Laboratory data

formula	volume of the conventional unit cell (experimental)
Cu2ZnSnS4 (kesterite, I-4, Z = 2, powder, X-ray diffraction)	320.9 Å³, or 20.06 Å³ per atom
KBe2BO3F2 (R32, hexagonal axes, 27 atoms per cell, diffraction)	318.1 Å³, or 11.78 Å³ per atom
RhY (CsCl type, Pm-3m, Z = 1, 298 K)	39.65 Å³, or 19.83 Å³ per atom
Ba2ZnO3 (C2/c, 48 atoms per cell, diffraction)	833.4 Å³, or 17.36 Å³ per atom
K2SiF6 (J1_1 (K2PtCl6 type), Fm-3m, 36 atoms per cell, diffraction)	549.4 Å³, or 15.26 Å³ per atom
PuPd3 (Pm-3m, Z = 1, diffraction)	67.77 Å³, or 16.94 Å³ per atom
ZrBe13 (NaZn13 type, Fm-3c, Z = 8)	1020 Å³, or 9.11 Å³ per atom
Cs2HfF6 (hexagonal, P-3m1, 9 atoms per cell, powder, X-ray diffraction card)	176.8 Å³, or 19.65 Å³ per atom
DyInPt (P-62m, Z = 3, diffraction)	191.6 Å³, or 21.29 Å³ per atom
K2SnCl6 (P4/mnc, Z = 2, diffraction)	497 Å³, or 27.61 Å³ per atom
InNi3N (Pm-3m, Z = 1, powder)	57.6 Å³, or 11.52 Å³ per atom
K4I2O9 (P63/mmc, 30 atoms per cell, diffraction)	513 Å³, or 17.10 Å³ per atom
GeP2H16C6I2 (P-1, 54 atoms per cell, 120 K, diffraction)	667.5 Å³, or 12.36 Å³ per atom
SrZrO3 (orthorhombic perovskite, Pnma, Z = 4, Pnma setting, powder XRD)	277.1 Å³, or 13.86 Å³ per atom
Ca3MnZnO6 (R-3c, hexagonal axes, Z = 6, 25 K, neutron powder diffraction)	767.4 Å³, or 11.63 Å³ per atom
ZnP2H7NO8 (P21/c, 76 atoms per cell, 298 K, diffraction)	782.3 Å³, or 10.29 Å³ per atom
Lu3Ru2Ge3 (Cmcm, 32 atoms per cell, single crystal, single-crystal X-ray diffraction)	605.6 Å³, or 18.93 Å³ per atom
SrPH3O4 (P21/c, Z = 4, diffraction)	417 Å³, or 11.58 Å³ per atom
Lu3Ga5O12 (garnet, Ia-3d, 160 atoms per cell, X-ray diffraction)	1810 Å³, or 11.32 Å³ per atom
C14H10Cl4FeO2S7 (P-1, Z = 2, 296 K, diffraction)	1118 Å³, or 14.71 Å³ per atom
La2C3 (Pu2C3 type, cubic, I-43d, 40 atoms per cell)	682.3 Å³, or 17.06 Å³ per atom
RbF (cubic NaCl, Fm-3m, 8 atoms per cell)	180.6 Å³, or 22.57 Å³ per atom
YbCuGe (P63mc, 6 atoms per cell, diffraction)	108.2 Å³, or 18.04 Å³ per atom
AuPb2 (anyuiite, I4/mcm, Z = 4)	306.4 Å³, or 25.53 Å³ per atom